DFT results

With DFT-r2SCAN, we obtain for triclinic Y5La3O12 [P1] an electron effective mass m* of 0.67 m_0.

Calculations on niobium gallium carbide MAX phase [P6_3/mmc] with DFT-r2SCAN yield a plasma energy ħω_p of 4.52 eV, a root-mean-square Fermi velocity of 5.07 ×10⁵ m/s, a product of electrical resistivity ρ and carrier mean free path λ of 13.4 ×10⁻¹⁶ Ω m², a smallest principal plasma frequency of 2.83 eV, a largest intraband plasma frequency of 5.17 eV and a ρ0λ along the best axis of 10.8 ×10⁻¹⁶ Ω m².

With r²SCAN+rVV10, we obtain for orthorhombic AuYSe2 [Pmn2_1] a distance to the convex hull of 68 meV/atom, a cohesive energy (E_coh) of 4.72 eV/atom, a D_calc of 7.39 g/cc and a formation energy with SOC of -1.316 eV/atom.

Calculations on ZrOs2 [P63/mmc] with DFT-r2SCAN yield a Zr 4d contribution to N(EF) in states per eV per Zr atom of 0.66 and an Os 5d contribution to N(EF) in states per eV per Os atom of 0.77.

With HSE06 + spin-orbit coupling, we obtain for electrons in Ag2MgGeTe4 [I-42m] a thermoelectric power (TEP) at 900 K with doping of 1e+18 per cubic centimetre of -312 uV/K, a thermoelectric power (TEP) at 900 K with doping of 1e+19 per cubic centimetre of -354 uV/K, a thermoelectric power (TEP) at 900 K with doping of 1e+20 per cubic centimetre of -198 uV/K and a thermoelectric power (TEP) at 900 K with doping of 1e+21 per cubic centimetre of -81 uV/K.

With MACE-MPA-0 (machine-learned potential), we obtain for tetragonal Pt7LuCa2P3 [I-4m2] a heat of formation of -1.07 eV/atom.

Calculations on monoclinic Hg7Ag2P8Br6 [C2/m] with r²SCAN shifted to the HSE06 gap yield a calculated absorption threshold measured from the band-gap energy of 0.26 eV, a direct-transition absorption onset at α = 10 × 10⁴ cm⁻¹ of 1.99 eV, a direct absorption coefficient at 589 nm of 12 per μm and an ideal solar cell efficiency for a 0.5 μm thick absorber with direct absorption only of 23.5 %.

With DFT-r2SCAN, we obtain for cubic MnCs3H6 [Fm-3m] an electric field gradient Vzz at Mn of 0.00 ×10²¹ V/m², an electric field gradient Vzz at H of 0.61 ×10²¹ V/m², an electric field gradient asymmetry η at the hydrogen nucleus of 0.00, a modulus of the hydrogen nuclear quadrupole coupling e²Qq/h of 0.042 MHz and a highest NQR transition frequency for H of 0.031 MHz.

Calculations on rhombohedral HgAsP [R3m] with DFT-HSE06 yield a calculated minimum direct band gap of 1.509 eV.

With DFT-r2SCAN, we obtain for orthorhombic ordered Nb3In0.75Al0.25 [Pmmm] an electric field gradient Vzz at Al of -0.54 ×10²¹ V/m², an electric field gradient asymmetry η at the aluminum nucleus of 0.37, a modulus of the aluminum nuclear quadrupole coupling e²Qq/h of 1.90 MHz and a highest NQR transition frequency for Al of 0.555 MHz.

Calculations on rhombohedral TiRbTe2 [R-3m] (double counting: fixed, bands: r2scan, kelvin: 600) with r²SCAN+DMFT at 600 K with no U on the anions and a fixed double counting, paramagnetic yield a DMFT spectral gap in the paramagnetic state of 0.0 eV and a largest long-lived local moment of the paramagnet along a single axis from dynamical mean-field theory of 0.81 μB.

With r²SCAN+rVV10, we obtain for hexagonal AgRb5As2 [P6_3/mmc] a ∂Eg/∂p of 98.8 meV/GPa, a calculated volumetric deformation potential of the energy gap of -1.68 eV, a calculated direct-gap volume deformation potential aV of -2.40 eV and a bulk modulus under hydrostatic loading of 17.0 GPa.

Calculations on rhombohedral Pu3K4SbS8 [R-3m] with r²SCAN+rVV10 yield an electron effective mass m* of 11.00 m_0.

Calculations on tetragonal GaPt9Sc2 [P4/mmm] with DFT-r2SCAN yield a DOS at EF with SOC of 0.68 per eV per atom.

Calculations on MgVO3 [Cmcm] (-0.8% biaxial strain in the (100) plane) with HISS yield a volume of 13.5 Å3/atom. Measurements on unstrained MgVO3 (Cmmm) find a volume of 13.88 Å³/atom (diffraction).

With DFT-r2SCAN, we obtain for olivine iron thiosilicate a heat of formation of -0.60 eV/atom.

Calculations on monoclinic C7H5F2NO [P2_1] with r²SCAN+rVV10 yield a modulus of the nitrogen nuclear quadrupole coupling e²Qq/h of 3.62 MHz and a highest NQR transition frequency for N of 3.17 MHz.

Calculations on Cu2Au7 [P-62m] with DFT-r2SCAN yield a 400–700 nm absorption cross section per volume of a sphere in water in the small-particle limit of 28 μm²/μm³ and a 700–1350 nm absorption cross section per volume of a sphere in water in the small-particle limit of 1.9 μm²/μm³.

Calculations on tetragonal copper cadmium germanium sulfide (Cu2CdGeS4) [I-42m] with DFT-r2SCAN (remark: signs depend on the cell's orientation) yield a SHG tensor component d14 of -48.8 pm/V.

Calculations on SrCuSbTe3 [P21/m] with r²SCAN + spin-orbit coupling (remark: The undoped crystal's own electrons and holes change the coefficient by 10 μV/K or more up to 10¹⁹ per cm³ at 600 K and up to 10²⁰ at 900 K, and the second set's often at heavier doping and lower temperature too. Those values, of which some even have their sign reversed, hang on the gap, and on giving electrons and holes the same relaxation time. r2SCAN usually makes a gap too narrow. HSE06 gives these bands a gap of 0.89 eV) yield an electrical conductivity divided by relaxation time (undoped, third-best conducting axis, 300 K) of 7.5e-05 ×10¹⁸ per Ω m s, an electrical conductivity divided by relaxation time (undoped, third-best conducting axis, 600 K) of 0.0095 ×10¹⁸ per Ω m s and an electrical conductivity divided by relaxation time (undoped, third-best conducting axis, 900 K) of 0.055 ×10¹⁸ per Ω m s.

With r²SCAN+rVV10, we obtain for monoclinic SiCCl3F3 [C2/m] a shortest C–F distance of 1.35 Å, a shortest Si–C distance of 1.92 Å and a shortest Si–Cl distance of 2.01 Å.

With MS2, we obtain for WC-type hafnium monosulfide [P-6m2] (-1.2% biaxial strain in the (11-20) plane) a volume of 16.7 Å3/atom.

With DFT-r2SCAN, we obtain for orthorhombic ordered W0.25Mo0.75B [Imm2] an ε2 at 0.5 eV excluding the intraband (Drude) term of 82, an ε2 at 0.75 eV excluding the intraband (Drude) term of 63, an ε2 at 1 eV excluding the intraband (Drude) term of 53, an ε2 at 1.25 eV excluding the intraband (Drude) term of 42, an ε2 at 1.5 eV excluding the intraband (Drude) term of 33 and an ε2 at 2 eV excluding the intraband (Drude) term of 29.

With DFT-r2SCAN, we obtain for Ag3SbS4 [Pmn21] a largest thickness-shear coupling k² of 7.8 %, a highest transverse thin-film piezoelectric coefficient e31,f of 0.55 C/m² and an energy harvesting figure of merit in the optimum orientation of 3.2 GPa.

With DFT-r2SCAN, we obtain for Pt3O4 [Pm-3n] a volume of 12.5 Å3/atom.

With HSE06+D3, we obtain for rhombohedral HfLi2I6 [R-3] a calculated energy gap of 3.09 eV.

Calculations on orthorhombic In5Se5Br [Pmn2_1] with r²SCAN+rVV10 yield a Pugh's ductility index (B/G) of 2.08, a longitudinal wave speed cL of 3.18 km/s, a S-wave velocity VS of 1.72 km/s, an average speed of sound of 1.92 km/s, a Debye characteristic temperature of 191 K and a minimal lattice thermal conductivity (k_min) of 0.41 W/mK.

With DFT-r2SCAN, we obtain for monoclinic lithium bitartrate (C4H5LiO6) [P2_1] an Eg (r2SCAN, no SOC) of 5.02 eV.

With DFT-r2SCAN, we obtain for tetragonal Ag2Pt3Hf [P4mm] a volume of 16.5 Å3/atom.

Calculations on MnPd6Bi [P4/mmm] with DFT-r2SCAN yield an elongation of the Wulff shape of 1, an equilibrium crystal shape (ECS) flatness of 1.13, an average surface energy of the equilibrium crystal shape of 1.268 J m-2, a 5 nm particle formation energy of -0.143 eV/atom and a degree of sphericity of the equilibrium crystal habit of 0.93.

With DFT-r2SCAN, we obtain for orthorhombic CaZrP2O8 [Pnma] a volume of 12.8 Å3/atom.

Calculations on monoclinic ZnCuNi2 [Cm] with DFT-r2SCAN yield a nickel 3d occupation number per atom of 9.0, a mean energy of the filled nickel 3d states measured from the Fermi level of -1.62 eV, a copper 3d occupation number per atom of 9.8, a mean energy of the filled copper 3d states measured from the Fermi level of -3.11 eV, a zinc 3d occupation number per atom of 10 and a mean energy of the filled zinc 3d states measured from the Fermi level of -7.52 eV.